First-principles data

Sr2AuZn3Sn4 (P-4m2) by DFT-r2SCAN -> electrons per atom (filled shells, Au 5d) 9.7, band centre from the Fermi level (filled shells, Au 5d) -4.87 eV, electrons per atom (filled shells, Zn 3d) 10, band centre from the Fermi level (filled shells, Zn 3d) -7.70 eV, electrons per atom (filled shells, Sn 5s) 1.7, band centre from the Fermi level (filled shells, Sn 5s) -7.43 eV
Rb2NaAl6F21 (C2) by DFT-r2SCAN -> volume 13.1 Å³/atom [experiment: volume 13.17 Å³/atom (diffraction)]
cubic perovskite SrFeO3 by DFT-HSE06 (remark: without LO-TO splitting) -> highest zone-center phonon 534 cm-1 [experiment: highest zone-centre phonon 559 cm⁻¹ (cubic perovskite, 300 K, far-infrared ellipsometry)]
MoPt2GeSi2 (Pmc21) by DFT-r2SCAN -> elastic constant (C44) 72.1 GPa, elastic constant (C55) 103 GPa, elastic constant (C66) 121 GPa
HfZn2Al5 (C2/m) by DFT-r2SCAN -> states at Fermi level with spin-orbit coupling 0.32 per eV per atom, cohesive energy with spin-orbit coupling 3.52 eV/atom
Ti6GaGe (P-6m2) by RPBE -> adsorption energy of H by RPBE -1.138 eV
SrGa2O4 (P21), V on Ga's site, site 2a at 0.22 0.67 0.72 by DFT-HSE06 (remark: further charges may be stable) -> transition level above valence band (+2/+1) 2.14 eV, transition level below conduction band (+2/+1) 2.67 eV, transition level above valence band (+1/0) 3.47 eV, transition level below conduction band (+1/0) 1.34 eV
NiCr(PO4)2 (P1) by DFT-HSE06 -> computed band gap 0.94 eV
YHf2ZrN4 (Imma) by DFT-r2SCAN -> states at the Fermi level per eV per atom of its element (Y 4d) 0.30, states at the Fermi level per eV per atom of its element (Hf 5d) 0.33, states at the Fermi level per eV per atom of its element (Zr 4d) 0.62, states at the Fermi level per eV per atom of its element (N 2p) 0.084
Tl2Ga2S3Se (Cm) by DFT-PBEsol (remark: doubtful: it includes the strain energy of another functional's geometry) -> formation energy -0.55 eV/atom
Pd3AgB (Amm2) by DFT-r2SCAN -> shear modulus 28.9 GPa, Young's modulus 81.6 GPa, Poisson ratio 0.41, density 10.3 g/cm³, hydrostatic bulk modulus 151 GPa, universal anisotropy index 0.88
HfRhPdCu (F-43m) by DFT-r2SCAN -> unscreened plasma energy of free electrons 4.28 eV, lowest plasmon 12.85 eV, plasmonic quality −ε1/ε2 at 633 nm 0.10, sunlight absorbed by an opaque piece 43 %, daylight through a 10 nm film 28 %, mean interband ε2 from 800 to 2500 nm 32
Tl3VSe4 (I-43m) by r²SCAN + SOC -> undoped Seebeck coefficient (900 K) 308 μV/K
Y3PdPt2In3 (P-62m) by PBEsol + SOC -> resistivity at 300 K 40.0 μΩ cm
Nb2VB6 (P6/mmm) by DFT-r2SCAN -> permittivity at 633 nm (ε1) -13, permittivity at 633 nm (ε2) 16
ZrVMo2N4 (P-1) by DFT-HSE06 -> computed band gap 0.00 eV